Simulation summary

[HSE06 hybrid DFT] barium tetraborate (BaB₄O₇) in Pnma: theoretical band gap = 8.39 eV
[r²SCAN+rVV10 with HSE06 band edges] beryllium selenide (110) on BaCu₂Se₂ (001): valence offset (film less substrate) = -1.16 eV, conduction offset (film less substrate) = 0.49 eV
[r²SCAN+D3(BJ)-ATM] IrLiSe₂ in P-3m1: hole mass (harmonic mean over directions) = 0.654 m_e
[r2SCAN meta-GGA] AgRuBaP in P4/nmm: quadrupole coupling size (Ru) = 66.5 MHz, highest NQR line (Ru) = 20.0 MHz, field gradient Vzz (Ag) = 13.2 ×10²¹ V/m², field gradient's asymmetry (Ag) = 0.00, field gradient Vzz (P) = -1.61 ×10²¹ V/m², field gradient's asymmetry (P) = 0.00
[r²SCAN+rVV10 with HSE06 band edges] laurionite-type barium hydroxide iodide, substitutional Sm impurity at the Ba site: unpaired electrons outside 4f shells (charge +1) = 0.00, unpaired electrons outside 4f shells (charge 0) = 1, unpaired electrons outside 4f shells (charge -1) = 0.00
[r2SCAN meta-GGA] ordered TiPdCuIn₀.₅Al₀.₅ in P-4m2: volume = 15.0 Å³/atom
[B3LYP] 3C-SiC in F-43m: isotropic shear modulus = 204 GPa, isotropic Young's modulus = 467 GPa, isotropic Poisson's ratio = 0.144, elastic constant C11 = 411 GPa, elastic constant C12 = 122 GPa, elastic constant C13 = 122 GPa; vs measured: shear modulus 192 GPa (zinc blende (3C, beta), quoted earlier experiment), Young's modulus 480 GPa (β, zincblende), Poisson's ratio 0.16 (beta, ceramic, sintered, about 93% dense), C11 399 GPa (3C, Brillouin spectroscopy), C12 142 GPa (cubic)
[HSE06 hybrid DFT] uranium diboride (UB₂) in P6/mmm, (11-20) face, 10.7 Å thick film: work function = 3.74 eV; vs measured: UB2 (P6/mmm): work function 3.3 eV (thermionic emission)
[r2SCAN meta-GGA] PrRe4Si2 in Cmmm: states at the Fermi level per eV per atom of its element (Pr 5d) = 0.32, states at the Fermi level per eV per atom of its element (Re 5d) = 0.76, states at the Fermi level per eV per atom of its element (Si 3p) = 0.25
[r2SCAN meta-GGA] Zn₆PtPd₅ in Immm: reflectance (450 nm) = 48 %, reflectance (550 nm) = 53 %, reflectance (633 nm) = 63 %, reflectance (650 nm) = 65 %
[r²SCAN with HSE06 band edges] baddeleyite-type niobium(V) oxynitride, interstitial N, chemical potentials set by the host's decomposition products (remark: further charges may be stable): formation energy with Fermi level in mid gap = 4.61 eV
[PET-OMat-S (machine-learned potential)] ordered In₀.₅Ga₀.₅P₀.₂₅Sb₀.₇₅ in P3m1, in the unit cell of In₂Ga₂AsSb₃: elastic constant C44 = 18.52 GPa, Poisson's ratio (Hill average) = 0.276, longitudinal speed of sound in a polycrystal = 3.550 km/s, transverse speed of sound in a polycrystal = 1.974 km/s, elastic Debye temperature = 206.7 K
[r2SCAN meta-GGA] ordered Al₀.₇₅In₀.₂₅P₀.₂₅As₀.₇₅ in Cm: theoretical band gap = 0.00 eV
[PET-OMat-S (machine-learned potential)] FeCo3Pd3 in Imm2: volume = 13.1 Å³/atom
[PET-OMAD-S (machine-learned potential)] TaBa₂As₃ in Cmcm (remark: doubtful: it relaxed to a cell whose proportions differ from the given one's by over 8%): energy of formation = -0.88 eV/atom
[r²SCAN+rVV10] magnesium germanium phosphide (101)/magnesium germanium arsenide (101) interface, fit 2: shortest distance across = 2.44 Å
[PET-MAD-S 1.6 (machine-learned potential)] Al₃Cd₇ in C2/m: shear modulus (Hill average) = 9.51 GPa, Young's modulus (Hill average) = 27.18 GPa, Poisson's ratio (Hill average) = 0.430, longitudinal speed of sound in a polycrystal = 3.277 km/s, transverse speed of sound in a polycrystal = 1.151 km/s, elastic Debye temperature = 143.3 K
[r²SCAN+rVV10] silver bismuth diselenide (AgBiSe₂) in R-3m: band centre from the valence band top (filled shells, Se 4p) = -2.11 eV
[HISS] At₂Cl in C2: theoretical smallest direct gap = 1.966 eV
[r2SCAN meta-GGA] MgZnO2 in P3m1, neutral Zn vacancy, Zn-rich: unrelaxed formation energy = 6.99 eV, change of net moment = 2 μB
[r²SCAN+SOC] CuSi₂P₃ in Imm2 (remark: The undoped crystal's own electrons and holes change the coefficient by 10 μV/K or more up to 10²⁰ per cm³ at 300 K, up to 10²⁰ at 600 K and up to 10²⁰ at 900 K, and the second set's often at heavier doping and lower temperature too. Those values, of which some even have their sign reversed, hang on the overlap, and on giving electrons and holes the same relaxation time. r2SCAN can close a real gap. HSE06 gives these bands a gap of 0.27 eV): undoped carriers of each sign (300 K) = 4.9e+19 per cm³, undoped carriers of each sign (600 K) = 1e+20 per cm³, undoped carriers of each sign (900 K) = 1.6e+20 per cm³
[r²SCAN+U] FrCoTaO2F4 in C2: energy of formation = -2.96 eV/atom
[r²SCAN+rVV10] ScNa₂KBr₆ in R3: volume = 30.7 Å³/atom
[r2SCAN meta-GGA] TaPaC₂ in R-3m, neutral C vacancy, in the carbon-rich limit: defect formation energy = 1.90 eV
[HSE06+SOC] Ge/Zn0.125Mg0.875S0.875Se0.125 on Ge(110) (remark: this method failed a lab check: barrier for electrons): electron barrier from the first layer into the second = 0.364 eV
[r²SCAN+U] Sr4Cu2WMoO12 in P4/m: energy above hull = 25 meV/atom, density = 6.36 g/cm³
[r²SCAN+rVV10] BiSbTe₂ in P3m1: volume = 34.4 Å³/atom
[r2SCAN meta-GGA] Ti3NbN4 in I4/mmm: net moment = 0.00 μB/atom
[DFT (PBEsol)] Ga₂Hf₅C₃ in R-3m, external pressure of 8 GPa: density of states within about 0.2 eV of the Fermi level = 0.236 states/eV per atom
[r2SCAN meta-GGA] TaTi₃Ba₂As₄O₂ in Pmma: density = 6.29 g/cm³, energy above competing phases = 55 meV/atom, cohesive energy = 5.29 eV/atom, states at Fermi level = 0.28 per eV per atom
[r²SCAN+SOC] silver diphosphide (AgP₂) in P2₁/c, holes (remark: The undoped crystal's own electrons and holes change the coefficient by 10 μV/K or more up to 10¹⁸ per cm³ at 900 K, and the second set's often at heavier doping and lower temperature too. Those values hang on the gap, and on giving electrons and holes the same relaxation time. r2SCAN usually makes a gap too narrow. HSE06 gives these bands a gap of 1.23 eV): Seebeck coefficient at 600 K (doping 1e+18 per cm³) = 513 μV/K, Seebeck coefficient at 600 K (doping 1e+19 per cm³) = 321 μV/K, Seebeck coefficient at 600 K (doping 1e+20 per cm³) = 168 μV/K, Seebeck coefficient at 600 K (doping 1e+21 per cm³) = 84 μV/K
[r2SCAN meta-GGA] Au₃₁Mn₉ in P4/m: electrons per atom (filled shells, Mn 3d) = 5.4, band centre from the Fermi level (filled shells, Mn 3d) = -3.52 eV, electrons per atom (filled shells, Au 5d) = 9.7, band centre from the Fermi level (filled shells, Au 5d) = -4.68 eV